Computed values

GeRu2O5 (space group P21) by r²SCAN → energy of formation -1.27 eV/atom
amorphous Sb21S65Te14 by r²SCAN+rVV10 (remark: a learned potential made the glass; this method failed its lab check; its conductivities tend to be low) → Allen-Feldman thermal conductivity at 300 K 0.171 W/(m K), thermal diffusivity at 300 K 0.125 mm²/s
La$_2$CoPtO$_6$ (space group P2$_1$/c), (010) surface plane, 11.6 Å film by optB88-vdW → surface electron affinity 4.85 eV
Sr$_2$SiO$_4$ (space group I4/mmm) by r²SCAN → volume 12.0 Å³/atom
chalcopyrite CuInSe$_2$ by r²SCAN → bulk modulus 61 GPa; vs experiment: bulk modulus = 72 GPa (X-ray diffraction in a diamond anvil cell)
ordered Sn$_{0.75}$Ge$_{0.25}$Se (space group Pmn2$_1$) by r²SCAN+rVV10 → mean Bader charge (Sn) 0.92 e, mean Bader charge (Ge) 0.68 e, mean Bader charge (Se) -0.86 e
AgAsS$_2$ (space group P2$_1$) by r²SCAN shifted to the HSE06 gap → calculated onset above band gap 0.32 eV, onset of direct absorption at 10 per μm 2.57 eV, direct absorption at 589 nm 1.2 per μm, efficiency of an ideal solar cell 0.5 μm thick by direct absorption 17.3 %
Sr$_2$Au$_6$Ga (space group Fm$\bar{3}$m) by r²SCAN → plasma frequency 5.92 eV, rms Fermi velocity 10.4 ×10⁵ m/s, resistivity times mean free path 15.2 ×10⁻¹⁶ Ω m²
Ni(IO$_3$)$_2$·2H$_2$O (space group Pbca) by r²SCAN+rVV10 → bulk over shear modulus 1.70, longitudinal sound speed 3.51 km/s, transverse sound speed 2.01 km/s, mean sound speed 2.24 km/s, Debye temperature 293 K, minimum lattice thermal conductivity 0.81 W/(m K)
M'-type YbTaO$_4$, at 600 K by r²SCAN → frequency below which heat is carried (50%) 69 cm-1, frequency below which heat is carried (90%) 417 cm-1
V$_{12}$RhSi$_3$ (space group Pmmm) by r²SCAN → states at the Fermi level 0.91 per eV per atom
KSnH (space group P2$_1$/m) by r²SCAN+rVV10 → energy above hull 0.0 meV/atom, cohesive energy 2.52 eV/atom, density 3.27 g/cm³, formation energy with spin-orbit coupling -0.276 eV/atom
ScTi$_3$N$_5$ (space group Cmc2$_1$) by r²SCAN → net moment 0.00 μB/atom
Nb$_2$Pt (space group P4/nmm) by GGA-PBEsol → lowest optical phonon at the zone centre (negative if imaginary) 72.25 cm⁻¹
A-site-ordered BaLaMn$_2$O$_6$ by r²SCAN+U → states at the Fermi level per eV per atom of its element (Ba 5d) 0.002, states at the Fermi level per eV per atom of its element (La 5d) 0.002, states at the Fermi level per eV per atom of its element (La 4f) 0.001, states at the Fermi level per eV per atom of its element (Mn 3d) 0.25, states at the Fermi level per eV per atom of its element (O 2p) 0.059
Zn$_4$MnS$_5$ (space group Cm) by r²SCAN → elastic constant (C44) 38.5 GPa, elastic constant (C55) 31.9 GPa, elastic constant (C66) 23.2 GPa, elastic constant (C15) 4.1 GPa, elastic constant (C25) 9.4 GPa, elastic constant (C35) -13.3 GPa
Pd$_{12}$Cu$_3$Sn (space group P4/mmm) by r²SCAN → permittivity at 633 nm (ε1) -12, permittivity at 633 nm (ε2) 18
MoP$_2$O$_7$ (space group C2) by r²SCAN+U shifted to the HSE06 gap → calculated onset above band gap 0.19 eV, onset of direct absorption at 10 per μm 3.88 eV, direct absorption at 589 nm 2.0 per μm, efficiency of an ideal solar cell 0.5 μm thick by direct absorption 9.7 %
MnFeCo$_2$ (space group P4/mmm) by r²SCAN → field gradient Vzz (Co) -0.60 ×10²¹ V/m², field gradient's asymmetry (Co) 0.44, quadrupole coupling size (Co) 6.11 MHz, highest NQR line (Co) 1.28 MHz
Li4InAsO6 (space group C2), N on O's site, site 4c at 0.22 0.3 0.73, in the growth that favours it most by r²SCAN with HSE06 band edges → formation energy with Fermi level at valence band top (charge +1) 1.78 eV, formation energy with Fermi level at valence band top (charge 0) 2.96 eV, formation energy with Fermi level at valence band top (charge -1) 5.33 eV
AuInSnSe$_3$ (space group Cmcm), holes by r²SCAN+SOC (remark: The undoped crystal's own electrons and holes change the coefficient by 10 μV/K or more up to 10¹⁹ per cm³ at 600 K and up to 10¹⁹ at 900 K, and the second set's often at heavier doping and lower temperature too. Those values hang on the gap, and on giving electrons and holes the same relaxation time. r2SCAN usually makes a gap too narrow. HSE06 gives these bands a gap of 0.63 eV) → highest power factor over relaxation time (300 K) 6.0 ×10¹⁰ W/(m K² s), highest power factor over relaxation time (600 K) 13 ×10¹⁰ W/(m K² s), highest power factor over relaxation time (900 K) 19 ×10¹⁰ W/(m K² s)
NpIn3 (space group Pm-3m) by r²SCAN → reflectance (450 nm) 61 %, reflectance (550 nm) 67 %, reflectance (633 nm) 68 %, reflectance (650 nm) 68 %
Na2Ga2Te3Se (space group C2) by HSE → calculated least direct gap 2.42 eV, calculated band gap with spin-orbit coupling 2.27 eV, calculated least direct gap with spin-orbit coupling 2.27 eV
amorphous zinc gallium aluminum oxide (Zn$_{0.78}$Ga$_{0.12}$Al$_{0.1}$O$_{1.11}$) by r²SCAN+rVV10 (remark: a learned potential made the glass) → density 5.19 g/cm³
film of NbSe$_3$(10$\bar{1}$) [P2$_1$/m] on C(110) [Fd$\bar{3}$m] by r²SCAN+rVV10 with HSE06 band edges (remark: this method failed a lab check: a barrier's change between two metals on one substrate) → electron barrier 3.64 eV, hole barrier 1.67 eV
Ba3GaS4Br (space group Pnma), (100) surface, ending in Br over S, from the bulk band edges by HSE → surface electron affinity 2.35 eV
RbMnPaS$_3$ (space group Cmcm) by HSE → calculated gap of one spin 3.14 eV
Mg6RhCu5 (space group Cmmm) by r²SCAN → interband ε2 (3 eV) 6.9, interband ε2 (5 eV) 4.0
film of Zn(0001) [P6$_3$/mmc] on KErS$_2$(0001) [R$\bar{3}$m], coincidence cell 2 by r²SCAN+rVV10 with HSE06 band edges (remark: this method failed a lab check: a barrier's change between two metals on one substrate; 4f levels left out) → electron barrier 2.91 eV, hole barrier 0.292 eV
amorphous Zn62W20Ge18 oxide by r²SCAN+rVV10 (remark: a learned potential made the glass; this method failed its lab check; its conductivities tend to be low) → Allen-Feldman thermal conductivity at 300 K 0.644 W/(m K), thermal diffusivity at 300 K 0.261 mm²/s
Ba$_4$PdZn$_3$ (space group Pmm2), V$_\text{Zn}^{0}$ (site 1 of 3), 32-atom cell, from the pure elements by r²SCAN+SOC (remark: doubtful: it includes the strain energy of another functional's geometry) → defect formation energy 0.59 eV
ordered Ba$_{0.5}$Ca$_{0.5}$Cu$_2$Si$_2$ (space group Cmmm), on the lattice of BaCaAu4Si4 by MACE-MPA-0 (machine-learned potential) (remark: without LO-TO splitting) → top optical phonon 289 cm-1